Simulation summary

beta-N4Si3, Ti_Si–Ge_Si center
functional: HSE06
pair binding energy (positive if bound) for (Ge_Si–Ti_Si)^0 formed from Ge_Si^0 + Ti_Si^0: -0.02 eV
pair binding energy (positive if bound) for (Ge_Si–Ti_Si)^- formed from Ge_Si^0 + Ti_Si^-: -0.04 eV

CrN4Sr3 (Pnma, no. 62)
functional: r2SCAN
calculated Eg: 1.9 eV

CsNbB2O6 (Pmn21), (110) surface, ending in half a plane of O over B, half a plane of O and O
functional: r2SCAN
displacement of surface oxygen atoms away from the middle of the slab: 0.66 Å

scheelite-type BaO4W
functional: B3LYP
bulk modulus B: 56 GPa
observed: bulk modulus = 57 GPa (scheelite, powder x-ray diffraction under pressure)

Au3GdO6 (I41/a, no. 88)
functional: r2SCAN
remark: the magnetic order is undecided
net magnetization: 0.7 Bohr magnetons per atom

Hg2La(11-22) slab (P63/mmc, no. 194)
functional: r2SCAN
γ_surf: 0.7 J/m2

Se4Ti5(100) slab (I4/m, no. 87), Se-terminated, with Ti beneath
functional: r2SCAN
local magnetic moment of the topmost Ti atoms: 1.04 μB

TaIr (P4/mmm)
functional: PBEsol
minimum optical phonon frequency ω_min at the Γ point (imaginary modes negative): 126.3 cm^-1
e-ph resistivity at 300 K (I ∥ ab): 14.37 micro-ohm cm
phonon-limited resistivity along the c axis at 300 K: 13.47 micro-ohm cm
λ: 0.733
electron mean free path at 300 K: 6.051 nm

B4LaOs4 (P42/n, no. 86)
functional: r2SCAN
Fermi-level DOS including spin-orbit effects: 0.66 per eV per atom
binding energy per atom relative to free atoms (SOC included): 7.07 eV per atom

Cs2Mg3S4 (Ibam, no. 72)
functional: r2SCAN+rVV10
principal component of the electric field gradient at the cesium site: 3.41 ×10²¹ V/m²
Cs-site field-gradient asymmetry parameter: 0.06
magnitude of the Cs quadrupole coupling constant: 0.283 MHz
max. NQR freq. (Cs): 0.061 MHz
principal component of the electric field gradient at the sulfur site: -1.18 ×10²¹ V/m²
S-site field-gradient asymmetry parameter: 0.90

Fe4VZr3 (P4/mmm, no. 123)
functional: r2SCAN
volume per atom: 16 Å3/atom

BeCuGaSe3 (Cm, no. 8), 57% unlike-species pairs, Cm ordering
functional: PET-OMat-S+D3(BJ) (machine-learned potential)
G_Hill: 32.61 GPa
polycrystalline Young's modulus (Hill): 84.62 GPa
maximum phonon frequency at Γ (simulation cell): 563.8 cm^-1
E − E(Cm order, 71% unlike pairs): 29.02 meV atom⁻¹
Poisson's ratio νH in the Hill approximation: 0.298
longitudinal sound velocity vl (polycrystalline): 4.638 km/s

As2S5 (C2/m)
functional: HSE06+D3(BJ)
calculated Eg: 2.0 eV
observed: As2S5 (amorphous): optical gap = 2.2 eV (optical absorption edge)

Rb6I3Br2Cl (C2/m)
functional: r2SCAN+rVV10 shifted to the HSE06 gap
refractive index n (λ → ∞): 1.65
high-frequency dielectric constant: 2.73
refractive index n (λ = 589 nm): 1.68
zero-frequency electronic birefringence Δn(0): 0.005
birefringence Δn at 589 nm: 0.005
Vd: 32

hcp Pd (P63/mmc, no. 194)
functional: optB88-vdW
remark: doubtful
basal-plane Drude plasma energy ħω_p: 6.409 eV
observed: Pd (Fm-3m): plasma energy = 5.46 eV (Drude fit by eye to infrared optical constants)

BaEuZr2O6 (P4/mmm)
functional: HSE06
calculated Eg: 2.4 eV

CaGa2Te4 (Cccm, no. 66)
functional: r2SCAN+rVV10
single-axis rms displacement u_rms (Ca, 298 K): 0.143 Å
single-axis rms displacement u_rms (Ga, 298 K): 0.114 Å
single-axis rms displacement u_rms (Te, 298 K): 0.114 Å

C6Ti5V (C2/m, no. 12)
functional: r2SCAN
Im ε_inter at ħω = 3 eV: 18
Im ε_inter at ħω = 5 eV: 11

zinc blende BP, under uniaxial strain of -2.4% in the [001] direction
functional: PET-MAD-S 1.6 (machine-learned potential)
minimum optical phonon frequency ω_min at the Γ point (imaginary modes negative): 815.6 cm^-1

Lu2O7Ti2 (C2/m, no. 12)
functional: r2SCAN
highest polar LO phonon frequency: 947 cm^-1

polar orthorhombic O2Zr, As_Zr defect
functional: r2SCAN with HSE06 band edges
full width at half maximum of the emission band at 300 K for hole capture at charge 0: 0.77 eV

CoPS (Pbca, no. 61), T/K = 600
functional: r2SCAN
median mean free path of heat carriers: 31 nm
median group velocity of heat-carrying phonons: 4.3 km/s
median relaxation time of heat-carrying phonons: 7.9 ps

MnNiRuSi (F-43m, no. 216)
functional: r2SCAN
mean atoms-in-molecules (AIM) charge on Mn: 0.77 e
mean atoms-in-molecules (AIM) charge on Ni: -0.20 e
mean atoms-in-molecules (AIM) charge on Ru: -0.89 e
mean atoms-in-molecules (AIM) charge on Si: 0.33 e

O5Ta2 (Cm, no. 8), N_O defect, position 2a, x/a = 0.32, y/b = 0, z/c = 0.16
functional: r2SCAN with HSE06 band edges
remark: further charges may be stable
no-phonon line energy for electron trapping by the defect in charge state 0: 2.92 eV
lattice relaxation energy for electron capture by the 0 charge state: 1.11 eV
average vibrational quantum for electron capture by a centre of charge 0: 58 meV
lower limit of the Huang-Rhys parameter for electron capture at q = 0: 19.1
classical activation energy for non-radiative electron capture by a centre of charge 0: 0.74 eV
emission peak energy for radiative electron capture in charge state 0: 1.81 eV